[anisotropic Eliashberg theory in r²SCAN] BaRh6Si4 (space group P-6m2, #187): anisotropic Eliashberg Tc with the r2SCAN functional (incl. SOC correction, if any) = 0.0 K
[DFT-r2SCAN] Cd2Ge3O8 (space group C2/m, #12): mean atomic volume = 11.4 Å^3/atom
[OFR2] ordered Hf0.5Ti0.5C (space group P4/nmm, #129), neutral Hf vacancy defect, calculated in a cell of 32 atoms: average DOS within approximately ±0.4 eV of the Fermi level = 0.238 states/eV per atom
[r²SCAN+U+rVV10] Cr2MoO8 (space group Cm, #8): Cr–O nearest-neighbor distance = 1.55 Å, Mo–O nearest-neighbor distance = 1.69 Å
[r²SCAN + spin-orbit coupling] YInO3 (space group P63cm), electrons: Seebeck coefficient at 600 K and a carrier concentration of 1e+18 cm⁻³ = -468 uV/K, Seebeck coefficient at 600 K and a carrier concentration of 1e+19 cm⁻³ = -274 uV/K, Seebeck coefficient at 600 K and a carrier concentration of 1e+20 cm⁻³ = -110 uV/K
[DFT-r2SCAN] half-Heusler ZrRhBi (remark: signs depend on the cell's orientation): electrooptic constant r41 = 1.41 pm/V
[r²SCAN + spin-orbit coupling] BaAg2SiSe4 (space group I222, #23) (remark: The undoped crystal's own electrons and holes change the coefficient by 10 μV/K or more up to 10¹⁸ per cm³ at 900 K, and the second set's often at heavier doping and lower temperature too. Those values hang on the gap, and on giving electrons and holes the same relaxation time. r2SCAN usually makes a gap too narrow. HSE06 gives these bands a gap of 1.23 eV): intrinsic Seebeck coefficient at 600 K = -163 uV/K, intrinsic Seebeck coefficient at 900 K = -106 uV/K
[DFT-r2SCAN] LiSrC3O3N3 (space group C2/c, #15), temperature: 300 K: lattice thermal conductivity along the a axis within a single 100 nm grain = 2.1 W/(m K), grain-interior phonon thermal conductivity parallel to b at 100 nm grain size = 1.8 W/(m K), κL ∥ c (within one 100 nm grain) = 1.3 W/(m K)
[DFT-r2SCAN] Ti5Ga3 (space group P6_3/mcm, #193): electric field gradient Vzz at Ga = 5.78 ×10²¹ V/m², electric field gradient asymmetry η at the gallium nucleus = 0.38, magnitude of the Ga quadrupole coupling constant = 23.9 MHz, highest NQR transition frequency for Ga = 12.2 MHz
[DFT-r2SCAN] Zr4Ru3Rh (space group Pmmm, #47): average interband ε₂ between 800 and 2500 nm = 34
[r²SCAN+rVV10] BiIn2SbTe4 (space group P2/m, #10): ε1 at 633 nm = -14, imaginary dielectric function ε2(633 nm) = 23
[DFT-r2SCAN] Y2ZnRuO6 (space group Ibca, #73): magnetic moment = 0.00 Bohr magnetons per atom
[r²SCAN+rVV10] ZnGa2Te4 (zinc gallium telluride) (space group I-42m, #121): elastic stiffness C11 = 59.7 GPa, elastic stiffness C12 = 34.6 GPa, elastic stiffness C13 = 26.4 GPa, elastic stiffness C33 = 56.9 GPa, elastic stiffness C44 = 28.8 GPa, elastic stiffness C66 = 37.0 GPa
[DFT-r2SCAN] TiNb2Cu (space group P4mm, #99): Ti–Cu nearest-neighbor distance = 2.74 Å, Nb–Cu nearest-neighbor distance = 2.77 Å, minimum Nb–Nb interatomic distance = 2.77 Å
[r²SCAN+rVV10 shifted to the HSE06 gap] TlHgBr2F (space group P2_1/m, #11): long-wavelength refractive index = 2.09, optical permittivity ε_opt = 4.38, refractive index at a wavelength of 589 nm = 2.20, Δn (long-wavelength limit) = 0.051, refractive-index anisotropy at 589 nm = 0.061, constringence = 12
[r²SCAN+rVV10] praseodymium(0001) grown on Ca4Bi2O(001) (remark: this method failed a lab check: work of separation): work of separation (WoS) = 1.03 J m-2
[DFT-HSE06] 2H-tungsten(IV) telluride, Li substituting for W, sublattice concentration 1/8: theoretical occupied-unoccupied gap = 0.000 eV
[DFT-r2SCAN] ordered SnS1.5Se0.5 (space group Ima2, #46), -3% biaxial strain parallel to (001): lowest ω_opt(Γ) (< 0 if imaginary) = 57.84 1/cm, average κL at room temperature = 6.024 W/(m K), direction-averaged lattice contribution to the thermal conductivity at room temperature with every element isotopically pure = 6.120 W/(m K)
[DFT-r2SCAN] anticotunnite dilithium oxide: r2SCAN electronic dielectric constant = 2.87; vs measured: Li2O (Fm-3m): electronic permittivity 2.68 (infrared reflectivity)
[DFT-PBEsol] Li2BeSnSe4 (space group I-4), at 1 GPa: me* = 0.29 mₑ
[r²SCAN with HSE06 band edges] Na3OCl (space group Pm-3m, #221), Ce substituting for Na (remark: further charges may be stable): charge-state transition level (3+/2+) referenced to the VBM = 0.87 eV, charge-state transition level (3+/2+) under the CBM = 2.71 eV, charge-state transition level (2+/1+) referenced to the VBM = 3.40 eV, charge-state transition level (2+/1+) under the CBM = 0.18 eV
[r²SCAN+rVV10] CsCrP2TeS6 (space group C2): energy separation to the next valence band of the same spin = 0.17 eV
[DFT-HSE06] CrV3O9 (space group C2/c, #15), (10-1) surface, O-terminated, with O beneath, from the bulk band edges: CBM depth below vacuum = 6.69 eV
[DFT-r2SCAN] Ca3C3S (space group P1, #1): elastic stiffness C45 = -3.1 GPa, elastic stiffness C46 = -7.6 GPa, elastic stiffness C56 = 5.0 GPa
[a model fitted to full electron-phonon transport (PBEsol, on bands fitted to HSE06's)] K4BeAs2 (space group R-3m, #166): optimized power factor S²σ for electron doping (directional mean, model calibrated on full matrix elements) = 3.4 μW/(cm K²)
[DFT-HSE06] TmMnO3 (thulium manganite) (space group Pnma, #62) (remark: 4f levels left out): theoretical band gap = 1.94 eV
[DFT-r2SCAN] Sr3ZnSn2 (space group Pnma, #62): Zn–Sn nearest-neighbor distance = 2.76 Å, Sr–Zn nearest-neighbor distance = 3.30 Å
[DFT-r2SCAN] Mg2Pd9Pt (space group P4/mmm, #123): elastic stiffness C11 = 204 GPa, elastic stiffness C12 = 149 GPa, elastic stiffness C13 = 139 GPa, elastic stiffness C33 = 203 GPa, elastic stiffness C44 = 74.8 GPa, elastic stiffness C66 = 79.1 GPa
[r²SCAN+U] ordered Ba0.25Sr1.75CuCoO6 (space group Cm, #8): g(EF) = 0.47 per eV per atom
[DFT-HSE06] CuHgTe2 (space group I-42d, #122): theoretical band gap = 0.00 eV
[DFT-HSE06] 15R-zinc monosulfide, Al substituting for Zn, on the 3a site, fractional coordinates 0, 0, 0.27 (remark: further charges may be stable): charge-state transition level (1+/0) referenced to the VBM = 3.38 eV, donor ionization energy (1+/0) = 0.04 eV; vs measured: ZnS (phase not stated): defect level below the conduction band 74 meV (for Al, donor, cation site), defect level below the conduction band 180 meV (for Al, donor)
[DFT-r2SCAN] rock salt gallium mononitride (space group Fm-3m, #225), (311) surface, terminated by a half-occupied layer of N, with Ga beneath: displacement of surface nitrogen atoms away from the middle of the slab = 0.20 Å